a-GeTeSeS (atomic ratio Ge:Te:Se:S = 22:5:66:7) by r2SCAN+rVV10 (remark: a learned potential made the glass) → density 4.131 g/cm³, E-modulus 14.653 GPa, average number of nearest neighbors per atom 2.447, average bond length 2.375 angstrom, formation energy -0.122 eV atom⁻¹
Cd2TeSe (space group R3m) by r2SCAN + spin-orbit coupling (remark: The undoped crystal's own electrons and holes change the coefficient by 10 μV/K or more up to 10¹⁸ per cm³ at 600 K and up to 10¹⁹ at 900 K, and the second set's often at heavier doping and lower temperature too. Those values, of which some even have their sign reversed, hang on the gap, and on giving electrons and holes the same relaxation time. r2SCAN usually makes a gap too narrow. HSE06 gives these bands a gap of 0.77 eV) → intrinsic thermopower at 300 K -381 μV K⁻¹, intrinsic thermopower at 600 K -228 μV K⁻¹, intrinsic thermopower at 900 K -171 μV K⁻¹
CsGd(SO4)2 (space group P-3) by DFT (r2SCAN) → principal EFG component V_zz at the Cs site 5.24 ×10²¹ V/m², η of the EFG at Cs 0.00, absolute value of the nuclear quadrupole coupling constant of cesium 0.434 MHz, highest zero-field quadrupole resonance frequency of the Cs nuclei 0.093 MHz, principal EFG component V_zz at the Gd site -4.23 ×10²¹ V/m², η of the EFG at Gd 0.00
Ce5Ga3 (space group I4/mcm) by DFT (r2SCAN) → E_f -0.45 eV atom⁻¹
NaSbO3/K0.5Na0.5TaO3 on SrTiO3(001) by a dielectric-dependent hybrid + spin-orbit coupling → valence band offset (NaSbO3 relative to K0.5Na0.5TaO3) -0.556 eV, theoretical band gap E_g of NaSbO3 3.31 eV, theoretical band gap E_g of K0.5Na0.5TaO3 4.01 eV
SmZn5 (space group P6/mmm) by DFT (r2SCAN) → ρλ product along the least favorable axis 16.8 ×10⁻¹⁶ Ω m²
CuMg2InS4 (space group Pmn2_1) by HSEsol → static ε_r 7.3
LiYF4 (space group I41/a) by vdW-DF-cx → ν (polycrystalline) 0.356, elastic stiffness c11 111 GPa, elastic stiffness c13 59.7 GPa [observed: Poisson's ratio = 0.31 (Voigt average of ultrasonic elastic constants), C11 = 121 GPa (ultrasonic), C13 = 52.6 GPa (single crystal)]
CaIr2Si2 (space group I4/mmm) by PBEsol + spin-orbit coupling → energy below which phonons contribute half of the electrical resistivity at 77 K 16 meV
Zr3MnAl3Si2 (space group P-62m) by SevenNet-l3i5 (machine-learned potential) → elastic stiffness c44 69.21 GPa, Poisson's ratio ν_H in the Hill approximation 0.322, polycrystalline longitudinal elastic wave velocity v_l 6.072 km/s, transverse elastic wave velocity in the polycrystal 3.109 km/s, elastic Debye temperature θ_D 404.4 K
Hg3O2Cl2 (space group P2_1/c) by HSE06 + spin-orbit coupling → σ/τ (undoped, best-conducting axis, 900 K) 0.0043 ×10¹⁸ per Ω m s, undoped σ/τ along the second-best conducting axis at 900 K 0.0039 ×10¹⁸ per Ω m s, undoped σ/τ along the least conducting axis at 900 K 0.0035 ×10¹⁸ per Ω m s
YNiGe2 (space group Immm) by DFT (r2SCAN) → L* 76, redness (a*) -1, CIELAB yellow-blue coordinate b* 3, chroma C* 3
Nb(110) on a La2O2Te(103) substrate by r2SCAN+rVV10 → closest atomic contact across the interface 2.13 angstrom, interface dipole barrier 2.22 eV
ceria (CeO2), ruthenium interstitial (Ru_i) by DD-RSH-CAM → full width at half maximum of the emission band at 300 K for hole capture at charge +2 0.56 eV
Li4FeAsO6 (space group C2) by hybrid DFT (HSE06) → theoretical E_g^dir 3.67 eV
MgTaRu2 (space group P4/mmm) by DFT (r2SCAN) → E_f -0.39 eV atom⁻¹
Ca2AgGa (space group Amm2) by DFT (r2SCAN) → average volume per atom 26.4 Å³ per atom
Sr2PbO4 (space group P2_1/c) by DFT (PBEsol) → theoretical direct band gap 1.452 eV [observed: Sr2PbO4 (Pbam): optical gap = 1.75 eV (roughly, at room temperature, by diffuse reflectance, on a powder)]
RbAg2TeBr8 (space group P-1) by r2SCAN+rVV10 → theoretical E_g^dir 0.28 eV, theoretical electronic band gap E_g with SOC included 0.09 eV
HfSn3S4Se4 (space group P1), Cl substituting for S (site 1 of 3), 1 in 12 by HSE06+D3(BJ) → theoretical widest gap in the density of states around E_F 0.925 eV, theoretical E_gap (HOMO-LUMO) 0.000 eV
MoS2 (space group P-6m2) by HSE06+D3 → theoretical E_g 1.76 eV
Cl3F (space group Cmc2_1), at 2 GPa by PET-OMAD-S+D3(BJ) (machine-learned potential) → average volume per atom 19.5 Å³ per atom
Cs4AuCuAs2 (space group C2/m), at 2 GPa by DFT (r2SCAN) → min. optical phonon freq. at Γ (imag. as negative) 42.05 cm⁻¹
Zn2As2O7 (space group C2/c) by DFT (r2SCAN) → O rms displacement from equilibrium along a, ⟨u_a²⟩^(1/2), at 298 K 0.115 angstrom, root-mean-square displacement of oxygen atoms along b at 298 K 0.105 angstrom, root mean square atomic displacement (O, ∥ c, 298 K) 0.118 angstrom
Nb4Mo2Si3Ge (space group Cm) by PET-OMat-S (machine-learned potential) → E_f -0.48 eV atom⁻¹
SrMn4Sb12 (space group Im-3) by DFT (r2SCAN) → elastic tensor component C11 96.0 GPa, elastic tensor component C12 17.1 GPa, elastic tensor component C44 23.8 GPa
MnV3S6 (space group P6_322) by DFT (r2SCAN) → shear elastic modulus 50.5 GPa, E-modulus 118 GPa, Poisson's coefficient ν 0.17, density 3.92 g/cm³, inverse volume compressibility 57.6 GPa, A^U 0.43
La5Sb3Br (space group P63/mcm), (10-11) surface, ending in half a plane of Br over La by r2SCAN+rVV10 → Δz of surface Br (positive away from the slab center) 0.37 angstrom
Cs2TiIBr5 (space group I4mm) by r2SCAN+rVV10 shifted to the HSE06 gap → refractive index for 589 nm light polarised normal to the c axis 2.30, refractive index n in the crystallographic c direction at λ = 589 nm 2.47
Ti(0001) on a FeNi3(111) substrate by r2SCAN+rVV10 → separation work 5.28 J/m^2, closest atomic contact across the interface 2.38 angstrom
Hg2Sn3S8 (space group C2/m) by r2SCAN+rVV10 → theoretical 1L band gap 1.66 eV, theoretical smallest direct gap of the isolated layer 1.67 eV, theoretical monolayer band gap with spin-orbit coupling 1.66 eV
Mn3Ga(001) contact on AlSb(100) by r2SCAN+rVV10 with HSE06 band edges (remark: this method failed a lab check: a barrier's change between two metals on one substrate) → electron barrier height 0.97 eV, hole barrier height 0.58 eV